With r2SCAN meta-GGA, we obtain for tetragonal SiS2 [#129] a frequency of the highest optical mode at q = 0 neglecting LO–TO splitting of 631 cm^-1, a position of the strongest Raman peak between 120 and 400 cm⁻¹ of 390 cm^-1, a dS/dΩ of the strongest Raman line within 120–400 cm⁻¹ of 322.3 10⁻⁹ per cm and steradian, a peak area of the strongest Raman mode in the 120–400 cm⁻¹ region normalized to the area of the entire spectrum of 41 % and a differential Raman cross-section per unit volume summed over all non-LO lines between 120 and 400 cm⁻¹ of 572.9 10⁻⁹ per cm and steradian. In the lab, SiS2 (bulk chain structure of edge-sharing tetrahedra, Ibam) shows a highest zone-centre phonon of 630 cm⁻¹ (Raman). With r²SCAN+rVV10, we obtain for C16H16ClNO3S [P21] an avg. Bader charge (C) of 0.24 e, an avg. Bader charge (H) of 0.06 e, an avg. Bader charge (O) of -1.20 e, an avg. Bader charge (N) of -1.03 e, an avg. Bader charge (S) of 0.01 e and an avg. Bader charge (Cl) of -0.24 e. With r2SCAN meta-GGA, we obtain for tetragonal AuPd2Sb [#123] a Bader volume averaged over Pd sites of 16.4 Å^3, a Bader volume averaged over Au sites of 19.0 Å^3 and a Bader volume averaged over Sb sites of 18.1 Å^3. Calculations on tetragonal AlCuSe2 [#84] with HSE06+BSE yield an exciton binding energy (lowest direct state) of 0.534 eV, a lowest dipole-allowed exciton energy of 3.582 eV and a n at 589 nm including e–h interaction of 2.449. In experiments on AlCuSe2 (chalcopyrite, I-42d), the refractive index is 2.6. In experiments on AlCuSe2 (phase not stated), the exciton binding energy is 22 meV, or 0.022 eV (single crystal, 10 K, B (Γ5) exciton, exciton reflectivity). With HSE06 hybrid DFT, we obtain for Al4P3As [P-4m2] (+1.6% uniaxial strain along [100]) a calculated minimum direct energy gap of 2.108 eV. With r2SCAN meta-GGA, we obtain for monoclinic Al2GaInO6 [#15] an energy separation between the two highest valence bands of 0.40 eV. With r2SCAN meta-GGA, we obtain for orthorhombic Al2ZnLa8 [#71] a spectral width of the hyperbolic regime of 0.00 eV and an avg. Im ε_inter for λ from 800 to 2500 nm of 56. With mTASK, we obtain for monoclinic Ca6S5Se [#12] (at 4 GPa) a calculated electronic band gap of 4.0 eV. Calculations on hexagonal Mo3KS3 [#176] with HSE06+SOC yield a 300 K thermoelectric power (TEP) without doping of 0 uV/K, a 600 K thermoelectric power (TEP) without doping of -2 uV/K and a 900 K thermoelectric power (TEP) without doping of -2 uV/K. With r2SCAN meta-GGA, we obtain for Ti3Te2Se2 [C2/m] a Curie–Weiss temperature of 92 K. With DD-RSH-CAM with spin-orbit coupling, we obtain for LiNbO3-type TiZnO3 a calculated lowest direct band-to-band transition energy minus band gap in DD-RSH-CAM of 0.09 eV. With r²SCAN+rVV10, we obtain for orthorhombic AlZnCsAs2 [#67] a Bader volume averaged over Cs sites of 37.5 Å^3, a Bader volume averaged over Zn sites of 19.2 Å^3, a Bader volume averaged over Al sites of 7.6 Å^3 and a Bader volume averaged over As sites of 38.1 Å^3. With r2SCAN meta-GGA, we obtain for SrAg2F8 [I422] a highest linear electro-optical (Pockels) coefficient of 0.85 pm/V, a maximum n³r of 3.54 pm/V and a largest electro-optic n³r normalised to the permittivity along the field of 0.73 pm/V. Calculations on Cu2Mn3O8 [C2/m] (at 600 K) with r²SCAN+U yield a median mean free path (MFP) of heat-conducting phonons of 25 nm, a median speed of heat-carrying phonons of 3.8 km/s and a median relaxation time τ of the heat carriers of 6.3 ps. Calculations on monoclinic C16H12Cl2F2N2 [#14] with r²SCAN+rVV10 yield a number of electrons in occupied 2p states per C atom of 2.7, a mean energy of the filled carbon 2p states measured from the valence band edge of -4.76 eV, a number of electrons in occupied 1s states per H atom of 0.7, a mean energy of the filled hydrogen 1s states measured from the valence band edge of -5.28 eV, a number of electrons in occupied 2p states per N atom of 3.6 and a mean energy of the filled nitrogen 2p states measured from the valence band edge of -2.75 eV. Calculations on α-cristobalite SiO2 with PET-OMAD-S (machine-learned potential) yield a lowest q = 0 optical phonon frequency ν_opt (minus sign if imaginary) of 34.55 cm^-1.